Calculated properties

ZnAu2Cu in I-4m2 by r²SCAN → states at the Fermi level 0.28 per eV per atom
Ga8Cu2Ni3 in Cmmm by r²SCAN → electrons per atom (filled shells, Ga 4p) 2.2, band centre from the Fermi level (filled shells, Ga 4p) -4.17 eV
Pd8BaP4 in I4/m by r²SCAN → mean Bader basin volume (Ba) 26.9 Å³, mean Bader basin volume (Pd) 16.9 Å³, mean Bader basin volume (P) 15.9 Å³
SnAu6Mg2 in C2/m by r²SCAN → resistivity times mean free path along worst axis 14.2 ×10⁻¹⁶ Ω m²
ZrTaNi6 in P-6m2 by r²SCAN → absorption of a small sphere in water (400 to 700 nm) 8.9 μm²/μm³, absorption of a small sphere in water (700 to 1350 nm) 2.4 μm²/μm³
La4SnTe3 in I4/mmm, (110) surface by the study of adsorption in HSE06+D4 (starting from r2SCAN+rVV10's structures) → adsorption energy of H by HSE06+D4 -0.98 eV
BeTe in F-43m, F on Te's site by r2SCAN with HSE06 band edges → transition level above valence band (+1/0) 1.80 eV, transition level below conduction band (+1/0) 0.89 eV, transition level above valence band (0/-1) 1.81 eV, transition level below conduction band (0/-1) 0.89 eV, transition level above valence band (-1/-2) 2.01 eV, transition level below conduction band (-1/-2) 0.69 eV
PdGeO4 in C2/m, valence-band holes by r2SCAN + spin-orbit coupling → Seebeck coefficient at 900 K (doping 1e+18 per cm³) 824 μV/K, Seebeck coefficient at 900 K (doping 1e+19 per cm³) 626 μV/K, Seebeck coefficient at 900 K (doping 1e+20 per cm³) 428 μV/K, Seebeck coefficient at 900 K (doping 1e+21 per cm³) 235 μV/K
C7H5Br2NO2 in P-1, -1.5% strain applied along the [001] axis by HSE06+D3(BJ) → calculated smallest direct gap 3.840 eV, hole mass (harmonic mean over directions) 2.881 m_e
SrTi2N3 in Immm by HSE06 → formation energy -1.53 eV per atom
Sn3Rh9Zr3Si2 in P-62m by r²SCAN → field gradient Vzz (Zr) 3.06 ×10²¹ V/m², field gradient's asymmetry (Zr) 0.33, quadrupole coupling size (Zr) 13.0 MHz, highest NQR line (Zr) 3.82 MHz, field gradient Vzz (Sn) -3.12 ×10²¹ V/m², field gradient's asymmetry (Sn) 0.82
Sc2KF7 in Cmmm, Sc(i) defect by r2SCAN with HSE06 band edges (remark: further charges may be stable) → zero phonon line (hole capture at charge +2) 5.99 eV, relaxation energy (hole capture at charge +2) 1.60 eV, mean phonon energy (hole capture at charge +2) 50 meV, lower bound on the Huang Rhys factor (hole capture at charge +2) 32.0, classical barrier to nonradiative capture (hole capture at charge +2) 3.00 eV, emission peak if radiative (hole capture at charge +2) 4.39 eV
platinum dibromide in Pnnm by HSE06 → calculated least direct gap 2.87 eV
ZnBe2F6 in C2/c by r²SCAN → hole mass (at 2° from a) 3.7 m_e, hole mass (along b) 5.4 m_e, hole mass (at 2° from the normal to the ab plane) 32 m_e
antiperovskite PtCr3N by optB88-vdW (remark: not the ground state; doubtful) → volume 11.3 Å³ per atom
ThCaN2 in I41/amd by r2SCAN shifted to the HSE06 gap → refractive index at 589 nm (across c) 2.80, refractive index at 589 nm (along c) 2.75
Cu3Er2CsSe5 in Cmcm by HSEsol → volume 22.7 Å³ per atom; vs measured: volume 23.57 Å³/atom (diffraction)
Al2Cu2Ti in I4/mmm by PBEsol → lowest optical phonon at the zone centre (negative if imaginary) 123.7 cm⁻¹
ZnV2Si3 in C2 by r²SCAN → volume 12.8 Å³ per atom
InSbSe in Cm, isolated sheet, 2 ML by PBEsol+D3(BJ) (remark: doubtful) → surface electron affinity 3.71 eV
Ra2CoReO6 in Fm-3m by r2SCAN+U → other spins edge below the valence band top 2.20 eV, other spins edge above the conduction band bottom 0.28 eV
hexagonal Ru(0001)/cubic NaCl(100) interface, lattice match 2 by r2SCAN+rVV10 with HSE06 band edges (remark: this method failed a lab check: a barrier's change between two metals on one substrate) → electron barrier 2.67 eV, hole barrier 4.02 eV
LaPt2GeSi in P4/nmm by r²SCAN → wavelength (dip in reflectance) 530 nm, reflectance (dip in reflectance) 41 %
ZrSi2C3 in Imm2 by SevenNet-0 (machine-learned potential) → volume 12.2 Å³ per atom